| formula | space group | case | theory | result | measured |
|---|---|---|---|---|---|
| NaLaTi2O6 | P4/mmm | - | MACE-MPA-0 (machine-learned potential) | C44 86.47 GPa; Hill-averaged Poisson ratio 0.284; polycrystalline longitudinal elastic wave velocity v_l 8.029 km s⁻¹; transverse elastic wave velocity in the polycrystal 4.411 km s⁻¹; elastic Debye temperature θ_D 640.1 K | - |
| CaAlLaAg | P4mm | - | DFT (PBEsol) | C44 31.99 GPa; free-carrier plasma energy averaged over all directions 2.740 eV; ħω_p,ab 3.092 eV; c-axis Drude plasma frequency 1.845 eV; ⟨ρλ⟩ (orientational average) 24.56 10⁻¹⁶ Ω m²; bulk resistivity × MFP, basal plane 19.29 10⁻¹⁶ Ω m² | - |
| In5P4As | I-4m2 | - | PET-OMAD-S (machine-learned potential) | C44 40.82 GPa; Hill-averaged Poisson ratio 0.292; Vickers hardness predicted by an empirical model 4.568 GPa; polycrystalline longitudinal elastic wave velocity v_l 4.567 km s⁻¹; transverse elastic wave velocity in the polycrystal 2.473 km s⁻¹; elastic Debye temperature θ_D 277.5 K | - |
| CaMgSb2 | Pmmn | - | DFT (PBEsol) | C44 20.36 GPa; Hill-averaged Poisson ratio 0.231; polycrystalline longitudinal elastic wave velocity v_l 3.979 km s⁻¹; transverse elastic wave velocity in the polycrystal 2.354 km s⁻¹; elastic Debye temperature θ_D 260.0 K | - |
| Nb2CoAl3 | R-3m | - | MACE-MPA-0 (machine-learned potential) | C44 92.92 GPa; Hill-averaged Poisson ratio 0.252; polycrystalline longitudinal elastic wave velocity v_l 6.851 km s⁻¹; transverse elastic wave velocity in the polycrystal 3.943 km s⁻¹; elastic Debye temperature θ_D 527.4 K | - |
| AuZn2Pb | P4/mmm | - | DFT (PBEsol) | C44 -1.08 GPa | - |
| SrMgIn2Zn2 | P-3m1 | - | PET-OMAD-S (machine-learned potential) | C44 13.22 GPa; Hill-averaged Poisson ratio 0.330; polycrystalline longitudinal elastic wave velocity v_l 3.358 km s⁻¹; transverse elastic wave velocity in the polycrystal 1.691 km s⁻¹; elastic Debye temperature θ_D 198.4 K | - |
| BaYCu2Ga2 | P-3m1 | - | PET-MAD-S 1.6 (machine-learned potential) | C44 18.84 GPa; Hill-averaged Poisson ratio 0.306; polycrystalline longitudinal elastic wave velocity v_l 3.965 km s⁻¹; transverse elastic wave velocity in the polycrystal 2.095 km s⁻¹; elastic Debye temperature θ_D 246.7 K | - |
| CdHgSTe | R3m | - | MACE-MPA-0 (machine-learned potential) | C44 12.47 GPa; Hill-averaged Poisson ratio 0.336; polycrystalline longitudinal elastic wave velocity v_l 3.050 km s⁻¹; transverse elastic wave velocity in the polycrystal 1.518 km s⁻¹; elastic Debye temperature θ_D 160.2 K | - |
| ScTaGa | P4/nmm | - | SevenNet-l3i5 (machine-learned potential) | C44 5.54 GPa; Hill-averaged Poisson ratio 0.410 | - |
| Cd2HgZn3Te6 | P3m1 | - | MACE-MPA-0+D3(BJ) (machine-learned potential) | C44 11.76 GPa; Hill-averaged Poisson ratio 0.355; polycrystalline longitudinal elastic wave velocity v_l 3.272 km s⁻¹; transverse elastic wave velocity in the polycrystal 1.549 km s⁻¹; elastic Debye temperature θ_D 163.8 K | - |
| HfTiO4 | I41/amd | - | PET-OMAD-S (machine-learned potential) | C44 22.57 GPa; maximum phonon frequency at Γ (simulation cell) 907.4 cm⁻¹; Hill-averaged Poisson ratio 0.387; polycrystalline longitudinal elastic wave velocity v_l 6.298 km s⁻¹; transverse elastic wave velocity in the polycrystal 2.700 km s⁻¹; elastic Debye temperature θ_D 397.1 K | - |
| Y5Mg | P-6m2 | - | PET-OMAD-S (machine-learned potential) | C44 19.96 GPa; Hill-averaged Poisson ratio 0.277; polycrystalline longitudinal elastic wave velocity v_l 3.708 km s⁻¹; transverse elastic wave velocity in the polycrystal 2.059 km s⁻¹; elastic Debye temperature θ_D 219.2 K | - |
| WNiCuAl | F-43m | - | DFT (r2SCAN) | C44 94.16 GPa; Hill-averaged Poisson ratio 0.407 | - |
| Au2CdSiTe4 | I-42m | - | DFT (r2SCAN) | C44 21.83 GPa; Hill-averaged Poisson ratio 0.360; polycrystalline longitudinal elastic wave velocity v_l 3.245 km s⁻¹; transverse elastic wave velocity in the polycrystal 1.516 km s⁻¹; elastic Debye temperature θ_D 162.0 K | - |
| RbBrF2 | R-3m | - | DFT (PBEsol) | C44 -1.09 GPa | - |
| L21 TaCo2Al | - | - | DFT (r2SCAN) | C44 147.1 GPa; maximum site-projected spin moment 1.169 μB; Hill-averaged Poisson ratio 0.262; polycrystalline longitudinal elastic wave velocity v_l 6.001 km s⁻¹; transverse elastic wave velocity in the polycrystal 3.407 km s⁻¹; elastic Debye temperature θ_D 479.9 K | ordered moment 0.75 μB (for Co) |
| Mg2ZrN2 | P-3m1 | - | PET-OMAD-S (machine-learned potential) | C44 8.71 GPa; Hill-averaged Poisson ratio 0.325 | - |
| La3AgN3 | P4/mmm | - | MACE-MPA-0 (machine-learned potential) | C44 41.26 GPa; Hill-averaged Poisson ratio 0.286; polycrystalline longitudinal elastic wave velocity v_l 4.708 km s⁻¹; transverse elastic wave velocity in the polycrystal 2.576 km s⁻¹; elastic Debye temperature θ_D 321.5 K | - |
| V6NiBi2 | P-62m | in the Ti6NiBi2 lattice | PET-OMat-S (machine-learned potential) | C44 17.56 GPa; Hill-averaged Poisson ratio 0.316; polycrystalline longitudinal elastic wave velocity v_l 3.450 km s⁻¹; transverse elastic wave velocity in the polycrystal 1.791 km s⁻¹; elastic Debye temperature θ_D 225.3 K | - |
| FePt3Pd12 | P4/mmm | - | EAM (force field) | C44 84.81 GPa; Hill-averaged Poisson ratio 0.375; polycrystalline longitudinal elastic wave velocity v_l 4.669 km s⁻¹; transverse elastic wave velocity in the polycrystal 2.090 km s⁻¹; elastic Debye temperature θ_D 288.0 K | - |